Simulation summary

According to HSE06, the In–S complex (In_Zn–S_O) in ZnO has a net spin moment (charge +1) of 0 μB.

At the r²SCAN+U level, K₃Co₂PaO₆ [C2/m] shows an energy above hull of 58 meV/atom, a density of 5.51 g/cm³ and a formation energy with spin-orbit coupling of -2.206 eV/atom.

According to r²SCAN+rVV10, amorphous Ti84Pb8W8 oxide (remark: a learned potential made the glass) has a density of 4.77 g/cm³.

According to PBEsol, V5MoRu4 [P4/mmm] has a bulk modulus of 269 GPa.

At the r²SCAN+rVV10 level, BaYGaS₄ [P2₁/m] shows a mean Bader charge (Ba) of 1.53 e, a mean Bader charge (Y) of 2.06 e, a mean Bader charge (Ga) of 1.27 e and a mean Bader charge (S) of -1.21 e.

According to r2SCAN, InAlO₃ [Pnma] (evaluated at temperature T = 300 K) has a median free path (heat carriers) of 61 nm, a median speed (heat carriers) of 3.7 km/s and a median lifetime (heat carriers) of 12 ps.

According to SCAN, B2 RuGa (biaxial ε∥ = +0.75%, (001) plane) has a volume of 13.4 Å³ per atom. As measured, unstrained RuGa (Pm-3m) has a volume of 13.64 Å³/atom (diffraction).

According to r²SCAN + SOC, holes in Ag₂B₂Se₃S [C2] has a highest power factor over relaxation time (300 K) of 27 ×10¹⁰ W/(m K² s), a highest power factor over relaxation time (600 K) of 64 ×10¹⁰ W/(m K² s) and a highest power factor over relaxation time (900 K) of 87 ×10¹⁰ W/(m K² s).

According to r2SCAN, Cs2K2TeO5 [P42/mnm] has a mean on site force constant (Cs) of 36 N/m, a mean on site force constant (K) of 55 N/m, a mean on site force constant (Te) of 731 N/m and a mean on site force constant (O) of 172 N/m.

At the r2SCAN level, Mg₃PdSn [Pmma] shows a formation energy of -0.35 eV per atom.

At the r2SCAN level, Li₃Rh₂US₆ [C2/m] shows an energy above hull of 33 meV/atom, a cohesive energy of 4.47 eV/atom, a density of 5.33 g/cm³ and a formation energy with spin-orbit coupling of -1.231 eV/atom.

According to PBEsol, at the ground state's structure, SrCaBN₂Cl [Pnma] has an estimated depth of Ce³⁺'s 5d level below the conduction band of 0.63 eV.